Computed values

Formula	Symmetry	Case	measured	Method	Remark	Result
BiSnMoO6	P42nm	-	-	r2SCAN+U	-	energy above hull 120 meV/atom; density 7.26 g/cm³; formation energy with spin-orbit coupling -1.678 eV/atom
HfZr2Pt4Ge4	Immm	-	-	MVS	doubtful: the average over energy may be far from the value at the Fermi level itself, and can even change the other way	density of states within about 0.4 eV of the Fermi level 0.314 states/eV per atom
CsAuCl4 (cesium tetrachloroaurate)	C2/c	(10-1)-oriented surface, terminated by Cl over Cl and CsAu, from the bulk band edges	-	HSE06	-	surface electron affinity 5.00 eV
K2VO2(PO4)	P21/c	-	-	r2SCAN	-	electron Frohlich coupling 29.0; mean longitudinal polar phonon 34 meV
C9H10N2S	P-1	-	-	r2SCAN+rVV10	-	electron density of states mass 3.8 m_e; effective density of conduction states at 300 K 1.9e+20 per cm³; distance to the next conduction band 0.20 eV; hole mass 11 m_e; hole density of states mass 12 m_e; effective density of valence states at 300 K 1e+21 per cm³
Pd2ZrGa	Fm-3m	-	-	r2SCAN	-	energy of formation -0.75 eV per atom
SrSbNO2	Ima2	-	-	PBEsol	-	lowest optical phonon at the zone centre (negative if imaginary) -64.92 cm⁻¹
SrAgAs	P-6m2	-	SrAgAs (P63/mmc): volume 24.55 Å³/atom (diffraction)	revTPSS	-	volume 25.0 Å³ per atom